Calculated properties

* BaNdRu₂O₆ in P4/mmm, no. 123: PBE compression modulus 178 GPa
* AlB₂N₂P in I4̄m2, no. 119, [100] axis strained uniaxially by -2.4%: PBEsol m_e* 0.33 m₀
* BaAg₂Tl in Pmma, no. 51: isotropic Eliashberg theory in PBEsol isotropic Migdal–Eliashberg critical temperature 0.6 K
* CaFeF₆ in P1̄, no. 2: r²SCAN+U average volume per atom 13.8 Å3/atom
* ZnGeCl4 in P21/m: r²SCAN+D4 theoretical energy band gap 3.69 eV
* SrSnS₃ in Pnma, no. 62: r2SCAN calculated density 4.37 g cm⁻³, signed distance to the hull of all other phases (positive above) 4 meV per atom, cohesive energy per atom 4.08 eV per atom
* AlAs, [001] axis strained uniaxially by +1.6%: r²SCAN+D3(BJ) (remark: without LO-TO splitting) highest Γ-point phonon frequency 362 cm-1 [observed: unstrained AlAs (zinc blende, F-43m): highest zone-centre phonon = 363 cm⁻¹ (Raman)]
* 2H-LiTaSe2 in P63/mmc, temperature: 300: PBEsol largest eigenvalue of the κ_l tensor at 300 K (Peierls–Boltzmann equation, DFT-PBEsol) 5.17 W/m-K, smallest eigenvalue of κ_lat (PBEsol, phonon BTE, T = 300 K) 1.64 W/m-K, PBEsol-BTE phonon thermal conductivity anisotropy factor (maximum/minimum) at T = 300 K 3.16, directionally averaged isotopically pure lattice thermal conductivity κ_lat at 300 K from the Boltzmann transport equation with the PBEsol functional 4.08 W/m-K, mean phonon linewidth-to-frequency ratio at 300 K in PBEsol 3.3 %, MFP above which phonons contribute half of κ_L at 300 K from the Boltzmann transport equation with PBEsol 17.2 nm